Computed values

* ScZrGa₆ (space group P4/mmm, #123): r²SCAN unscreened free-carrier plasma energy ħω_p 5.98 eV, lowest of the three principal unscreened plasma energies 5.82 eV, lowest volume plasmon energy E_p 14.90 eV, localised surface plasmon Q factor (−ε_1/ε_2) for 633 nm light 0.04, percentage of solar radiation absorbed by an opaque slab 32 %, luminous transmittance of a 10 nm thick film 15 %
* ordered Ta₀.₅Nb₁.₅Ni (space group Fmm2, #42): r²SCAN unscreened free-carrier plasma energy ħω_p 3.79 eV, lowest of the three principal unscreened plasma energies 3.44 eV, lowest volume plasmon energy E_p 10.56 eV, localised surface plasmon Q factor (−ε_1/ε_2) for 633 nm light 0.22, percentage of solar radiation absorbed by an opaque slab 36 %, luminous transmittance of a 10 nm thick film 18 %
* Mg3IrAl3Ge2 (space group P-62m): r²SCAN unscreened free-carrier plasma energy ħω_p 5.26 eV, lowest of the three principal unscreened plasma energies 5.04 eV, lowest volume plasmon energy E_p 16.65 eV, percentage of solar radiation absorbed by an opaque slab 46 %, luminous transmittance of a 10 nm thick film 21 %, hyperbolic window width 0.00 eV
* Co₅Ir (space group P6̄2m, #189): r²SCAN unscreened free-carrier plasma energy ħω_p 5.35 eV, localised surface plasmon Q factor (−ε_1/ε_2) for 633 nm light 0.12, percentage of solar radiation absorbed by an opaque slab 33 %, luminous transmittance of a 10 nm thick film 11 %, hyperbolic window width 0.00 eV, mean imaginary dielectric constant ε₂ due to interband transitions at wavelengths of 800 to 2500 nm 42
* Hf₂Cu₂Al (space group P4/mbm, #127): r²SCAN unscreened free-carrier plasma energy ħω_p 3.39 eV, lowest of the three principal unscreened plasma energies 2.28 eV, lowest volume plasmon energy E_p 15.82 eV, localised surface plasmon Q factor (−ε_1/ε_2) for 633 nm light 0.06, percentage of solar radiation absorbed by an opaque slab 40 %, luminous transmittance of a 10 nm thick film 22 %
* Ba2In2Sn3 (space group C2/m): r²SCAN unscreened free-carrier plasma energy ħω_p 3.42 eV, lowest of the three principal unscreened plasma energies 2.44 eV, lowest volume plasmon energy E_p 10.55 eV, localised surface plasmon Q factor (−ε_1/ε_2) for 633 nm light 0.09, percentage of solar radiation absorbed by an opaque slab 40 %, luminous transmittance of a 10 nm thick film 22 %
* DyFe₄Al₈ (space group I4/mmm, #139): r²SCAN unscreened free-carrier plasma energy ħω_p 3.95 eV, lowest of the three principal unscreened plasma energies 3.03 eV, lowest volume plasmon energy E_p 17.40 eV, percentage of solar radiation absorbed by an opaque slab 44 %, luminous transmittance of a 10 nm thick film 29 %, hyperbolic window width 0.00 eV
* SrMgIr (space group Pnma, #62): r²SCAN unscreened free-carrier plasma energy ħω_p 3.11 eV, lowest of the three principal unscreened plasma energies 2.85 eV, lowest volume plasmon energy E_p 7.40 eV, percentage of solar radiation absorbed by an opaque slab 46 %, luminous transmittance of a 10 nm thick film 28 %, hyperbolic window width 0.00 eV
* La2Ni4BiSb3 (space group P-4m2): r²SCAN unscreened free-carrier plasma energy ħω_p 3.51 eV, lowest of the three principal unscreened plasma energies 2.95 eV, lowest volume plasmon energy E_p 14.55 eV, percentage of solar radiation absorbed by an opaque slab 47 %, luminous transmittance of a 10 nm thick film 30 %, hyperbolic window width 0.00 eV
* Sr2Pd3PtAs4 (space group P-4m2): r²SCAN unscreened free-carrier plasma energy ħω_p 4.09 eV, lowest of the three principal unscreened plasma energies 1.79 eV, lowest volume plasmon energy E_p 14.71 eV, localised surface plasmon Q factor (−ε_1/ε_2) for 633 nm light 0.69, percentage of solar radiation absorbed by an opaque slab 40 %, luminous transmittance of a 10 nm thick film 49 %
* Ca₂Pt₄GaGe₃ (space group P4̄m2, #115): r²SCAN unscreened free-carrier plasma energy ħω_p 4.57 eV, lowest of the three principal unscreened plasma energies 2.64 eV, lowest volume plasmon energy E_p 14.20 eV, localised surface plasmon Q factor (−ε_1/ε_2) for 633 nm light 0.78, percentage of solar radiation absorbed by an opaque slab 35 %, luminous transmittance of a 10 nm thick film 37 %
* Ag₂Zn₂Al₃ (space group P2₁/c, #14): r²SCAN unscreened free-carrier plasma energy ħω_p 5.42 eV, lowest of the three principal unscreened plasma energies 4.98 eV, lowest volume plasmon energy E_p 12.55 eV, localised surface plasmon Q factor (−ε_1/ε_2) for 633 nm light 0.93, percentage of solar radiation absorbed by an opaque slab 22 %, luminous transmittance of a 10 nm thick film 13 %
* YSc₃Al₄ (space group Pmma, #51): r²SCAN unscreened free-carrier plasma energy ħω_p 2.90 eV, lowest of the three principal unscreened plasma energies 2.72 eV, lowest volume plasmon energy E_p 14.27 eV, percentage of solar radiation absorbed by an opaque slab 44 %, luminous transmittance of a 10 nm thick film 22 %, hyperbolic window width 0.00 eV
* YInSn2 (space group P4/mmm): r²SCAN unscreened free-carrier plasma energy ħω_p 7.07 eV, lowest of the three principal unscreened plasma energies 6.93 eV, lowest volume plasmon energy E_p 13.27 eV, localised surface plasmon Q factor (−ε_1/ε_2) for 633 nm light 0.76, percentage of solar radiation absorbed by an opaque slab 25 %, luminous transmittance of a 10 nm thick film 19 %
* TiTaGeC (space group P6̄m2, #187): r²SCAN unscreened free-carrier plasma energy ħω_p 5.02 eV, lowest of the three principal unscreened plasma energies 3.64 eV, lowest volume plasmon energy E_p 21.34 eV, percentage of solar radiation absorbed by an opaque slab 43 %, luminous transmittance of a 10 nm thick film 29 %, hyperbolic window width 0.00 eV
* ordered Ba₀.₅Ca₀.₅Sn (space group Cmcm, #63): r²SCAN unscreened free-carrier plasma energy ħω_p 1.82 eV, lowest of the three principal unscreened plasma energies 1.69 eV, lowest volume plasmon energy E_p 11.37 eV, percentage of solar radiation absorbed by an opaque slab 57 %, luminous transmittance of a 10 nm thick film 23 %, hyperbolic window width 0.00 eV
* Fe₃Ni₃Rh₂ (space group Pmmm, #47): r²SCAN unscreened free-carrier plasma energy ħω_p 5.69 eV, lowest of the three principal unscreened plasma energies 5.56 eV, localised surface plasmon Q factor (−ε_1/ε_2) for 633 nm light 0.14, percentage of solar radiation absorbed by an opaque slab 34 %, luminous transmittance of a 10 nm thick film 14 %, hyperbolic window width 0.00 eV
* CaLaRhAu (space group Amm2, #38): r²SCAN unscreened free-carrier plasma energy ħω_p 3.71 eV, lowest of the three principal unscreened plasma energies 3.45 eV, lowest volume plasmon energy E_p 11.60 eV, localised surface plasmon Q factor (−ε_1/ε_2) for 633 nm light 0.12, percentage of solar radiation absorbed by an opaque slab 44 %, luminous transmittance of a 10 nm thick film 25 %
* La3AlC3 (space group Pmma): r2SCAN+rVV10 unscreened free-carrier plasma energy ħω_p 2.60 eV, lowest of the three principal unscreened plasma energies 1.82 eV, lowest volume plasmon energy E_p 11.23 eV, localised surface plasmon Q factor (−ε_1/ε_2) for 633 nm light 0.04, percentage of solar radiation absorbed by an opaque slab 55 %, luminous transmittance of a 10 nm thick film 41 %
* Y2Rh5Zn2Ga (space group P4/mbm): r²SCAN unscreened free-carrier plasma energy ħω_p 3.96 eV, lowest of the three principal unscreened plasma energies 3.18 eV, lowest volume plasmon energy E_p 12.24 eV, localised surface plasmon Q factor (−ε_1/ε_2) for 633 nm light 0.25, percentage of solar radiation absorbed by an opaque slab 41 %, luminous transmittance of a 10 nm thick film 30 %
* Ca₂IrZn (space group R3m, #160): r2SCAN+rVV10 unscreened free-carrier plasma energy ħω_p 4.13 eV, lowest of the three principal unscreened plasma energies 4.01 eV, lowest volume plasmon energy E_p 7.30 eV, localised surface plasmon Q factor (−ε_1/ε_2) for 633 nm light 0.19, percentage of solar radiation absorbed by an opaque slab 44 %, luminous transmittance of a 10 nm thick film 32 %
* Ca₃Cu₄Ga₂ (space group C2/m, #12): r²SCAN unscreened free-carrier plasma energy ħω_p 3.87 eV, lowest of the three principal unscreened plasma energies 3.08 eV, lowest volume plasmon energy E_p 11.81 eV, localised surface plasmon Q factor (−ε_1/ε_2) for 633 nm light 0.52, percentage of solar radiation absorbed by an opaque slab 32 %, luminous transmittance of a 10 nm thick film 30 %
* Au₂Pb (space group Fd3̄m, #227): r²SCAN unscreened free-carrier plasma energy ħω_p 2.75 eV, lowest volume plasmon energy E_p 12.06 eV, localised surface plasmon Q factor (−ε_1/ε_2) for 633 nm light 0.22, percentage of solar radiation absorbed by an opaque slab 34 %, luminous transmittance of a 10 nm thick film 20 %, mean imaginary dielectric constant ε₂ due to interband transitions at wavelengths of 800 to 2500 nm 69; vs experiment: plasma energy = 3.9 eV (single crystal, reflectivity)
* Ho₅Rh₃ (space group P6₃/mcm, #193): r²SCAN unscreened free-carrier plasma energy ħω_p 2.46 eV, lowest of the three principal unscreened plasma energies 2.23 eV, lowest volume plasmon energy E_p 11.30 eV, localised surface plasmon Q factor (−ε_1/ε_2) for 633 nm light 0.05, percentage of solar radiation absorbed by an opaque slab 42 %, luminous transmittance of a 10 nm thick film 25 %
* GaTi4N3 (space group P63/mmc): r²SCAN unscreened free-carrier plasma energy ħω_p 1.71 eV, lowest volume plasmon energy E_p 13.70 eV, localised surface plasmon Q factor (−ε_1/ε_2) for 633 nm light 0.38, percentage of solar radiation absorbed by an opaque slab 38 %, luminous transmittance of a 10 nm thick film 24 %, hyperbolic window width 0.00 eV
* Bi₂Pd₃RhO₈ (space group P1̄, #2): r²SCAN unscreened free-carrier plasma energy ħω_p 2.15 eV, lowest of the three principal unscreened plasma energies 0.73 eV, percentage of solar radiation absorbed by an opaque slab 69 %, luminous transmittance of a 10 nm thick film 56 %, hyperbolic window width 0.78 eV, mean imaginary dielectric constant ε₂ due to interband transitions at wavelengths of 800 to 2500 nm 2.7
* MgPtAl (space group P6̄2m, #189): r²SCAN unscreened free-carrier plasma energy ħω_p 5.61 eV, lowest volume plasmon energy E_p 7.44 eV, localised surface plasmon Q factor (−ε_1/ε_2) for 633 nm light 0.69, percentage of solar radiation absorbed by an opaque slab 27 %, luminous transmittance of a 10 nm thick film 22 %, hyperbolic window width 0.00 eV
* SrIn₂ (space group Imma, #74): r²SCAN unscreened free-carrier plasma energy ħω_p 2.93 eV, lowest of the three principal unscreened plasma energies 2.37 eV, lowest volume plasmon energy E_p 10.94 eV, percentage of solar radiation absorbed by an opaque slab 41 %, luminous transmittance of a 10 nm thick film 14 %, hyperbolic window width 0.00 eV
* MgIr₂B₂ (space group I4/mmm, #139): r²SCAN unscreened free-carrier plasma energy ħω_p 3.34 eV, lowest of the three principal unscreened plasma energies 2.51 eV, lowest volume plasmon energy E_p 8.94 eV, percentage of solar radiation absorbed by an opaque slab 52 %, luminous transmittance of a 10 nm thick film 17 %, hyperbolic window width 0.00 eV
* Sc2MoMn (space group P4mm): r²SCAN unscreened free-carrier plasma energy ħω_p 2.75 eV, lowest of the three principal unscreened plasma energies 1.72 eV, lowest volume plasmon energy E_p 11.94 eV, localised surface plasmon Q factor (−ε_1/ε_2) for 633 nm light 0.04, percentage of solar radiation absorbed by an opaque slab 42 %, luminous transmittance of a 10 nm thick film 24 %
* GdB2 (space group P6/mmm): r²SCAN unscreened free-carrier plasma energy ħω_p 5.07 eV, lowest of the three principal unscreened plasma energies 4.94 eV, lowest volume plasmon energy E_p 17.25 eV, percentage of solar radiation absorbed by an opaque slab 55 %, luminous transmittance of a 10 nm thick film 40 %, hyperbolic window width 0.00 eV
* TbHg (space group Pm3̄m, #221): r²SCAN unscreened free-carrier plasma energy ħω_p 4.61 eV, lowest volume plasmon energy E_p 7.31 eV, percentage of solar radiation absorbed by an opaque slab 46 %, luminous transmittance of a 10 nm thick film 27 %, mean imaginary dielectric constant ε₂ due to interband transitions at wavelengths of 800 to 2500 nm 18